Calculated properties

With the Hubbard-I limit (on PBEsol, with multiplets scaled to measurement), we obtain for orthorhombic CeNb₂O₆ (No. 65) a Hubbard-I f-ion valence of 3 and a valence-band-to-f charge-transfer energy in the Hubbard-I approximation of 4.0 eV.
With the Hubbard-I limit (on PBEsol, with multiplets scaled as the lanthanides' are), we obtain for PaCo2Si2 (I4/mmm) a Hubbard-I f-ion valence of 4 and a valence-band-to-f charge-transfer energy in the Hubbard-I approximation of 2.3 eV.
Calculations on NaCl-type americium(II) oxide with the Hubbard-I limit (on PBEsol, with multiplets scaled as the lanthanides' are) yield a Hubbard-I f-ion valence of 3 and a valence-band-to-f charge-transfer energy in the Hubbard-I approximation of 1.1 eV.